Q: What does r²SCAN shifted to the HSE06 gap give for monoclinic Na2CeSbS4 (P2/m, monoclinic)?
A: The refractive index (589 nm, nearly ⊥ bc plane) is 2.40, the refractive index (589 nm, 4° from c) is 2.67 and the refractive index at 589 nm for light polarized along b is 2.70.

Task: estimate the DFT-r2SCAN result for orthorhombic Y-Ag-Sn compound Y2Ag2Sn3 (Cmcm, orthorhombic).
Answer: principal EFG component Vzz at the Ag site 2.65 ×10²¹ V/m² and quadrupole asymmetry parameter for silver 0.65

Q: What does r²SCAN+rVV10 give for Au(100) with an Ag(100) overlayer, lattice match 3?
A: The work of separation (WoS) is 2.81 J/m², the minimum atom–atom distance between film and substrate is 2.89 Å and the ΔΦ (film relative to the substrate) is -0.850 eV.

Task: estimate the DFT-r2SCAN result for tetragonal tantalum chromium silicide (Ta4CrSi3) (I4/mcm, tetragonal).
Answer: volume per atom 15.1 Å3/atom

Task: estimate the DFT-r2SCAN result for the (100) face of orthorhombic calcium lanthanum rhodium oxide (CaLa3Rh4O14) (Pmma, orthorhombic).
Answer: surface energy 1.23 J/m²

Task: estimate the DFT-r2SCAN result for the (114) surface of HfZrAl6 (I4/mmm).
Answer: surface energy 1.75 J/m²

Task: estimate the DFT-r2SCAN result for Na3TcO4 (P2/c).
Answer: Bader partial charge averaged over Na sites 0.87 e, Bader partial charge averaged over Tc sites 2.27 e and Bader partial charge averaged over O sites -1.22 e

Q: What does r²SCAN+rVV10 give for monoclinic thallium actinium neptunium sulfide (Tl2Ac2NpS6) (C2/m, monoclinic)?
A: The net spin moment is 0.00 Bohr magnetons per atom.

Experimentally, YVO4 (I41/amd) has a band gap of 3.8 eV (zircon, single crystal, optical absorption and reflectance).
Task: estimate the r²SCANh result for YVO4 (I41/amd).
Answer: theoretical minimum direct band gap 4.26 eV

Q: What does r²SCANh give for orthorhombic strontium zinc oxide (SrZnO2) (Pnma, orthorhombic)?
A: The net spin moment is 0.00 Bohr magnetons per atom.

Q: What does DFT-r2SCAN give for cubic Ti-Fe-Ir compound TiFe2Ir (F-43m, cubic)?
A: The Fermi-level DOS including spin-orbit effects is 0.37 per eV per atom and the cohesive energy with SOC is 5.49 eV atom⁻¹.

Task: estimate the DFT-r2SCAN result for C on O's site next to Nb on Zr's site in monoclinic ZrO2 (P21/c).
Answer: metastable transition level (4+/3+) above Ev 1.70 eV, metastable triple donor level (3+/2+) above Ev 1.83 eV, metastable double donor level (2+/+) above Ev 2.10 eV, metastable donor level (+/0) above Ev 1.99 eV and metastable acceptor level (0/-) above Ev 1.79 eV

Q: What does r²SCAN+rVV10 with HSE06 band edges give for a Mo0.25W0.75Te2/GaSe heterobilayer (remark: this method failed a lab check: barrier for holes)?
A: The valence band offset ΔEv (positive if lower in the top layer) is -1.478 eV.

Task: estimate the vdW-DF2 result for tetragonal indium gallium antimonide (In3GaSb4) (P-4m2, tetragonal).
Answer: theoretical bandgap 0.00 eV

Task: estimate the DFT-r2SCAN result for monoclinic sodium lanthanum ruthenium oxide (NaLa2RuO6) (P21/c, monoclinic) (at 300 kelvin).
Answer: a-axis κph within one 100 nm crystallite 2.1 W/(m·K), intragrain lattice thermal conductivity along b for a grain size of 100 nm 2.0 W/(m·K) and κL ∥ c (within one 100 nm grain) 2.1 W/(m·K)

Task: estimate the BEEF-vdW result for K2GeBr4 (C2/m) (-1% biaxial strain in the (001) plane).
Answer: volume per atom 33.8 Å3/atom

Q: What does r²SCAN+rVV10 give for monoclinic cobalt indium titanium sulfide (CoInTiS3) (P21/m, monoclinic)?
A: The √⟨u²⟩ per Cartesian component for Co at 0 K is 0.047 Å, the √⟨u²⟩ per Cartesian component for In at 0 K is 0.056 Å, the √⟨u²⟩ per Cartesian component for Ti at 0 K is 0.044 Å and the √⟨u²⟩ per Cartesian component for S at 0 K is 0.051 Å.

Q: What does DFT-r2SCAN give for SrMg2InGa (I4mm)?
A: The 4d-projected local density of states at the Fermi level per eV per strontium atom is 0.45, the 5s-projected local density of states at the Fermi level per eV per indium atom is 0.035, the 5p-projected local density of states at the Fermi level per eV per indium atom is 0.77, the 4s-projected local density of states at the Fermi level per eV per gallium atom is 0.038 and the 4p-projected local density of states at the Fermi level per eV per gallium atom is 0.78.

Q: What does r²SCAN+SOC give for negative charge carriers (e⁻) in orthorhombic Ba4YSbO8 (Cmmm, orthorhombic)?
A: The Seebeck coefficient S at T = 600 K and doping concentration 1e+18 cm⁻³ is -512 μV K⁻¹, the Seebeck coefficient S at T = 600 K and doping concentration 1e+19 cm⁻³ is -316 μV K⁻¹ and the Seebeck coefficient S at T = 600 K and doping concentration 1e+20 cm⁻³ is -138 μV K⁻¹.

Task: estimate the r²SCAN shifted to the HSE06 gap result for monoclinic (NH4)2Ge7O15 (C2/c, monoclinic).
Answer: refractive index at 589 nm for light polarized at 25° to a 1.68, refractive index (589 nm, 39° from c) 1.69 and refractive index at 589 nm for light polarized along b 1.69

Task: estimate the DFT-r2SCAN result for orthorhombic Ga2SiO4F2 (Pnma, orthorhombic).
Answer: band center of the strongest IR absorption 845 1/cm, integrated intensity of the strongest infrared absorption band 996 km/mol, summed IR intensity ΣI_IR 5542 km/mol and frequency of the highest polar LO mode 999 1/cm

Q: What does r²SCAN+rVV10 give for tetragonal potassium lithium telluride (KLiTe) (P4/nmm, tetragonal) (at 300 kelvin)?
A: The frequency at which the normalised accumulated lattice thermal conductivity reaches 50% is 49 1/cm and the frequency at which the normalised accumulated lattice thermal conductivity reaches 90% is 89 1/cm.

Q: What does DFT-r2SCAN give for monoclinic Ca2Si9B36C (Cm, monoclinic)?
A: The principal EFG component Vzz at the Ca site is 2.09 ×10²¹ V/m², the quadrupole asymmetry parameter for calcium is 0.54, the size of the Ca NMR quadrupolar coupling CQ is 2.06 MHz, the maximum calcium nuclear quadrupole resonance (NQR) frequency is 0.429 MHz, the principal EFG component Vzz at the C site is -1.23 ×10²¹ V/m² and the quadrupole asymmetry parameter for carbon is 0.14.

Q: What does revTPSS give for trigonal rubidium copper manganese chloride (Rb2CuMnCl6) (P-3m1, trigonal) (remark: doubtful: it includes the strain energy of another functional's geometry)?
A: The E_f is -1.32 eV atom⁻¹.

Q: What does r²SCAN+rVV10 give for tetragonal radium lead telluride (Ra4PbTe5) (I4/mmm, tetragonal)?
A: The E_hull is 45 meV/atom, the cohesive energy per atom is 3.88 eV atom⁻¹, the crystal density is 6.51 g/cm³ and the SOC-corrected formation energy is -1.626 eV atom⁻¹.

Task: estimate the PET-OMat-S (machine-learned potential) result for tetragonal U-In compound UIn (P4/mmm, tetragonal).
Answer: E_f 0.13 eV atom⁻¹

Q: What does r²SCAN+rVV10 give for monoclinic In-Sn-Bi compound In7SnBi5 (Cm, monoclinic)?
A: The E_f is 0.06 eV atom⁻¹.

Task: estimate the PET-OMat-S+D3(BJ) (machine-learned potential) result for ZnAg2SiTe4 (I-42m) (remark: without LO-TO splitting).
Answer: maximum zone-center phonon frequency (no LO-TO splitting) 342 1/cm

Task: estimate the r²SCAN+rVV10 result for La2TeI2 (R-3m).
Answer: rms thermal displacement of La atoms parallel to c at 298 K 0.125 Å, rms thermal displacement of La atoms normal to the c axis at 298 K 0.129 Å, rms thermal displacement of Te atoms parallel to c at 298 K 0.130 Å, rms thermal displacement of Te atoms normal to the c axis at 298 K 0.118 Å, rms thermal displacement of I atoms parallel to c at 298 K 0.128 Å and rms thermal displacement of I atoms normal to the c axis at 298 K 0.143 Å

Q: What does DFT-HSE06 give for hexagonal AcHBr2 (P63/mmc, hexagonal)?
A: The theoretical bandgap is 5.31 eV.

Task: estimate the r²SCAN+rVV10 result for Ca2ZnSb2 (Ibam) (at 600 K).
Answer: lattice thermal conductivity along the a axis 0.99 W/(m·K), b-direction phonon thermal conductivity kph 0.95 W/(m·K) and lattice thermal conductivity along the c axis 1.2 W/(m·K)

When Pd2Hf0.5Y0.5Al (alloy, Heusler, Fm-3m) is measured, the superconducting temperature is 2.9 K (polycrystal, transition midpoint, resistivity).
Q: What does DFT-r2SCAN give for YHfPd4Al2 (P-6m2)?
A: The λep is 0.39, the share of the total EPC constant due to the three lowest-frequency phonon branches is 25 %, the SC transition temperature (Tc) is 0.23 K, the anisotropic superconducting transition temperature is 0.24 K, the McMillan Tc is 0.26 K and the Allen–Dynes Tc is 0.27 K.